DFT results

Formula & Space group & experiment & Theory & Result \\
\hline
diiron arsenide (Fe$_{2}$As) & #129 & bulk modulus 168.6 GPa (high-pressure synchrotron X-ray diffraction) & DFT-r2SCAN & shear modulus 33.5 GPa; Young's modulus 91.0 GPa; Poisson ratio 0.36; density 7.39 g/cm³; hydrostatic bulk modulus 105 GPa; universal anisotropy index 0.69 \\
Cr4 Mn1 & #12 & - & DFT-r2SCAN & shear modulus 47.4 GPa; Young's modulus 121 GPa; Poisson ratio 0.28; density 6.48 g/cm³; hydrostatic bulk modulus 89.3 GPa; universal anisotropy index 9.1 \\
YScRhIr & F-43m & - & DFT-r2SCAN & shear modulus 45.8 GPa; Young's modulus 124 GPa; Poisson ratio 0.36; density 9.76 g/cm³; hydrostatic bulk modulus 144 GPa; universal anisotropy index 0.13 \\
BaAg2TiF8 & P2/m & - & DFT-r2SCAN & shear modulus 13.2 GPa; Young's modulus 35.7 GPa; Poisson ratio 0.35; density 4.87 g/cm³; hydrostatic bulk modulus 33.6 GPa; universal anisotropy index 2.9 \\
Ca1 Mo1 O6 Sb1 & #15 & - & r2SCAN+U & shear modulus 45.2 GPa; Young's modulus 119 GPa; Poisson ratio 0.31; density 4.90 g/cm³; hydrostatic bulk modulus 90.8 GPa; universal anisotropy index 1.2 \\
tricalcium borate (Ca$_{3}$(BO$_{3}$)$_{2}$) & #2 & Ca3(BO3)2 (R-3c): density 3.096 g/cm³ (calculated from X-ray cell) & DFT-r2SCAN & shear modulus 45.7 GPa; Young's modulus 117 GPa; Poisson ratio 0.28; density 3.09 g/cm³; hydrostatic bulk modulus 87.9 GPa; universal anisotropy index 2.1 \\
Zr3Cu2AuAl3 & P-62m & - & DFT-r2SCAN & shear modulus 77.4 GPa; Young's modulus 195 GPa; Poisson ratio 0.26; density 7.27 g/cm³; hydrostatic bulk modulus 135 GPa; universal anisotropy index 0.30 \\
Bi1 Ca1 F1 O2 & #11 & - & DFT-r2SCAN & shear modulus 22.5 GPa; Young's modulus 58.8 GPa; Poisson ratio 0.31; density 5.92 g/cm³; hydrostatic bulk modulus 40.9 GPa; universal anisotropy index 3.7 \\
Na$_{3}$LiMo$_{2}$O$_{8}$·6H$_{2}$O & #161 & - & DFT-r2SCAN & shear modulus 15.8 GPa; Young's modulus 40.6 GPa; Poisson ratio 0.28; density 2.50 g/cm³; hydrostatic bulk modulus 31.3 GPa; universal anisotropy index 0.15 \\
Cd1 Er1 Ga1 & #189 & - & DFT-r2SCAN & shear modulus 56.8 GPa; Young's modulus 137 GPa; Poisson ratio 0.21; density 9.05 g/cm³; hydrostatic bulk modulus 78.4 GPa; universal anisotropy index 0.12 \\
Ba2 Ca2 Sb2 Se1 & #139 & - & r2SCAN+rVV10 & shear modulus 22.7 GPa; Young's modulus 56.4 GPa; Poisson ratio 0.24; density 4.38 g/cm³; hydrostatic bulk modulus 36.6 GPa; universal anisotropy index 1.2 \\
Co$_{2}$CrGa Heusler alloy & - & - & DFT-r2SCAN & shear modulus 93.9 GPa; Young's modulus 246 GPa; Poisson ratio 0.31; density 8.71 g/cm³; hydrostatic bulk modulus 217 GPa; universal anisotropy index 2.6 \\
Bi1 Ge1 O6 Rh1 & #163 & - & DFT-r2SCAN & shear modulus 70.4 GPa; Young's modulus 179 GPa; Poisson ratio 0.27; density 7.31 g/cm³; hydrostatic bulk modulus 122 GPa; universal anisotropy index 0.82 \\
ordered Mg$_{0.5}$Hg$_{0.25}$Cd$_{0.25}$Te & #82 & - & r2SCAN+rVV10 & shear modulus 13 GPa; Young's modulus 36 GPa \\
rock-salt SrS & Fm-3m & - & r2SCAN+rVV10 & shear modulus 36 GPa; Young's modulus 89 GPa \\
As4 Pb1 Sn3 & #65 & - & DFT-r2SCAN & shear modulus 40 GPa; Young's modulus 101 GPa \\
Ni1 Si1 Zr1 & #62 & - & DFT-r2SCAN & shear modulus 108 GPa; Young's modulus 267 GPa \\
ordered Ba$_{2}$GaTa$_{0.125}$Nb$_{0.875}$O$_{6}$ & #156 & - & DFT-r2SCAN & shear modulus 80 GPa; Young's modulus 204 GPa \\
Cs1 Cu1 S6 & #2 & - & r2SCAN+rVV10 & shear modulus 8.9 GPa; Young's modulus 23.2 GPa; Poisson ratio 0.30; density 3.26 g/cm³; hydrostatic bulk modulus 18.6 GPa; universal anisotropy index 0.43 \\
ordered MoSe$_{1.5}$S$_{0.5}$ & #156 & - & r2SCAN+rVV10 & shear modulus 36.2 GPa; Young's modulus 88.2 GPa; Poisson ratio 0.22; density 6.39 g/cm³; hydrostatic bulk modulus 39.6 GPa; universal anisotropy index 4.2 \\
AgZnSe2 & P-4m2 & - & DFT-r2SCAN & shear modulus 14 GPa; Young's modulus 38 GPa \\
Rh5IrPt2 & I4/mmm & - & DFT-r2SCAN & shear modulus 148 GPa; Young's modulus 379 GPa; Poisson ratio 0.28; density 16.1 g/cm³; hydrostatic bulk modulus 290 GPa; universal anisotropy index 0.19 \\
Mo2Si4O7(PO4)4 & P-1 & - & r2SCAN+U & shear modulus 30 GPa; Young's modulus 68 GPa \\
C$_{9}$H$_{16}$O$_{5}$Si$_{2}$ & #15 & - & r2SCAN+rVV10 & shear modulus 7.4 GPa; Young's modulus 18.5 GPa; Poisson ratio 0.25; density 1.58 g/cm³; hydrostatic bulk modulus 12.2 GPa; universal anisotropy index 2.1 \\